monoclinic La$_{3}$Ni$_{4}$Sn$_{2}$ (No. 12); r²SCAN; worst-axis resistivity scaling figure of merit ρ$_{0}$ × λ: 43.8 ×10⁻¹⁶ Ω m²
trigonal K$_{2}$AgRhH$_{6}$ (No. 164); HISS (remark: without LO-TO splitting); highest Γ-point phonon frequency: 1891 cm-1
monoclinic Sc$_{6}$GeAs$_{2}$S$_{3}$ (No. 12); r²SCAN; single-crystal elastic constant C11: 201 GPa; single-crystal elastic constant C12: 38.6 GPa; single-crystal elastic constant C13: 37.5 GPa; single-crystal elastic constant C22: 174 GPa; single-crystal elastic constant C23: 69.2 GPa; single-crystal elastic constant C33: 173 GPa
Nb(110) on Nb2O5(100) (B-type pentoxide structure); r²SCAN+rVV10 with HSE06 band edges; Schottky barrier Φ$_{n}$: 0.18 eV
cubic Ca$_{6}$HfO$_{8}$ (No. 225); r²SCAN; E$_{hull}$: 12 meV per atom; cohesive energy: 6.12 eV atom⁻¹; theoretical density: 4.20 g cm⁻³; formation energy per atom including spin-orbit coupling: -3.351 eV atom⁻¹
orthorhombic V$_{5}$Mn$_{6}$Si (No. 65); r²SCAN; single-crystal elastic constant C44: 104 GPa; single-crystal elastic constant C55: 103 GPa; single-crystal elastic constant C66: 65.2 GPa
C10HgMn2O10 (P-1), at 3 GPa; optPBE-vdW; atomic volume: 13.6 Å3/atom; vs measured: C10HgMn2O10 (P-1) at ambient pressure: volume 16.19 Å³/atom (diffraction)
tetragonal Y$_{4}$GeSe$_{3}$ (No. 139); r²SCAN; single-crystal elastic constant C11: 198 GPa; single-crystal elastic constant C12: 23.4 GPa; single-crystal elastic constant C13: 23.0 GPa; single-crystal elastic constant C33: 176 GPa; single-crystal elastic constant C44: 34.8 GPa; single-crystal elastic constant C66: 37.1 GPa
trigonal CsKTeSe (No. 156); PBEsol; formation energy from the elements: -0.88 eV atom⁻¹
orthorhombic LaGaO$_{3}$; the study of doping limits (r²SCAN, against HSE06's band edges); depth of the n-type pinning level below the bottom of the conduction band: 1.12 eV; VBM-referenced Fermi energy at the hole-doping limit: 1.16 eV
monoclinic AgZrGe$_{2}$O$_{7}$ (No. 5); r²SCAN; ΔE to next VB (same spin): 0.30 eV
orthorhombic Sr$_{4}$Ag$_{6}$AlGa (No. 42); PET-OMAD-S (machine-learned potential); formation energy from the elements: -0.26 eV atom⁻¹
monoclinic Na$_{3}$LiSn$_{2}$O$_{6}$ (No. 12); r²SCAN; E$_{hull}$: 20 meV per atom; cohesive energy: 4.31 eV atom⁻¹; theoretical density: 4.90 g cm⁻³; formation energy per atom including spin-orbit coupling: -1.943 eV atom⁻¹
rhombohedral ZnNiFe$_{4}$O$_{8}$ (No. 160), calculated at 600 K; r²SCAN+U; lattice thermal conductivity along the a axis: 3.3 W/mK; κ$_{L}$ along b: 3.3 W/mK; lattice thermal conductivity along the c axis: 2.3 W/mK
1T-HfTe$_{2}$, V$_{Te}^{0}$ defect, Te-rich limit; r²SCAN+rVV10; unrelaxed formation energy E$_{f}$: 3.71 eV
NaCaRhCl6 (P-31c); r²SCAN+rVV10; E$_{hull}$: 37 meV per atom; cohesive energy: 3.69 eV atom⁻¹; theoretical density: 2.90 g cm⁻³
InAlP2 (P-4m2); HSE06; wavenumber of the lowest-lying optical phonon at the Brillouin zone centre (negative if imaginary): 65.52 cm-1
rhombohedral NaOCN (No. 160); r²SCAN; magnetic moment: 0.00 μ_B/atom
B2 TiCo; r²SCAN; average QTAIM charge of Ti: 1.32 e; average QTAIM charge of Co: -1.32 e
tetragonal BaPdAuGaSn (No. 129); r²SCAN; V$_{zz}$ at the Ba nucleus: 0.62 ×10²¹ V/m²; electric field gradient asymmetry η at the barium nucleus: 0.00; modulus of the barium nuclear quadrupole coupling e²Qq/h: 3.51 MHz; highest pure quadrupole resonance frequency of barium: 1.76 MHz; V$_{zz}$ at the Pd nucleus: 10.5 ×10²¹ V/m²; electric field gradient asymmetry η at the palladium nucleus: 0.00
orthorhombic Sc$_{4}$GeS$_{2}$ (No. 63); r²SCAN; unscreened free-electron (Drude) plasma energy: 2.41 eV; minimum principal-axis bare plasma energy ħω_p,min: 1.98 eV; energy of the lowest plasmon mode: 17.48 eV; solar absorptance of an opaque sample: 52 %; visible light transmittance of a 10 nm film: 37 %; bandwidth of hyperbolic dispersion: 0.00 eV
Au$_{2}$Ga deposited on β-Ga$_{2}$O$_{3}$(100); r²SCAN with HSE06 band edges (remark: this method failed its lab check); Schottky barrier Φ$_{n}$: 0.38 eV; Schottky barrier Φ$_{p}$: 3.81 eV
hexagonal Co$_{6}$Si$_{2}$B (No. 189); r²SCAN; logarithmic derivative of the magnetic moment with respect to volume: 1.10; bulk modulus: 226 GPa
LaZn2Si2 (I4/mmm); r²SCAN; reflectance at 450 nm: 49 %; reflectance at 550 nm: 51 %; reflectance at 633 nm: 58 %; reflectance at 650 nm: 59 %
I4/mcm Nb5Ge3(110) on P63/mmc Cd(0001); r²SCAN+rVV10; work of separation W$_{sep}$: 2.18 J/m^2; minimum atom–atom distance between film and substrate: 2.85 Å; contact potential difference Φ(Nb$_{5}$Ge$_{3}$) − Φ(Cd): 0.02 eV
rhombohedral Ga$_{2}$Nb$_{3}$S$_{6}$ (No. 155); r²SCAN+rVV10; average QTAIM charge of Ga: 0.64 e; average QTAIM charge of Nb: 1.58 e; average QTAIM charge of S: -1.00 e
orthorhombic LaAuAl$_{4}$ (No. 63); r²SCAN; Al 3p electron count per atom (filled states): 2.1; band center ε_3p − E$_{F}$ of occupied Al states: -3.53 eV
orthorhombic K$_{2}$Fe$_{3}$O$_{4}$ (No. 72), start: HSE06; spin-polarised G0W0 from HSE06 (with PBEsol+U's spin-orbit coupling added); QP band gap E$_{g}$ (G0W0/HSE06, with SOC): 1.79 eV; exchange splitting of the conduction band minimum from G0W0 on top of HSE06 including spin-orbit coupling: 0.00 eV; HSE06+G0W0+SOC energy of the lowest empty d level relative to the conduction band minimum: 0.76 eV
orthorhombic La$_{3}$NpO$_{8}$ (No. 63); HSE06; calculated energy band gap: 2.81 eV
orthorhombic Pb$_{3}$Ge$_{5}$ (No. 38); PET-OMat-S (machine-learned potential) (remark: doubtful: it relaxed to a cell whose proportions differ from the given one's by over 8%); Hill shear modulus: 8.76 GPa; modulus of elasticity (Hill average): 24.46 GPa; Hill-averaged Poisson ratio: 0.396; longitudinal sound velocity v$_{l}$ (polycrystalline): 2.767 km s⁻¹; aggregate shear-wave velocity V$_{S}$: 1.150 km s⁻¹; Debye characteristic temperature from elastic data: 123.5 K
hexagonal HfTaB$_{4}$ (No. 191), (11$\bar{2}$0) slab, t$_{film}$ = 6.2 Å; HSE06 (remark: doubtful: it includes the strain energy of another functional's geometry); γ$_{surf}$: 3.14 J/m^2
tetragonal MnZn$_{2}$CoSe$_{4}$ (No. 111), uniaxial strain ∥ [001]: +1.5%; PBEsol (remark: doubtful); atomic volume: 21.4 Å3/atom